solid hydrogen peroxide (HO) (P4₁2₁2, tetragonal) by HSE06+D3 → volume 8 Å³ per atom [experiment: volume = 8.24 Å³/atom (diffraction)]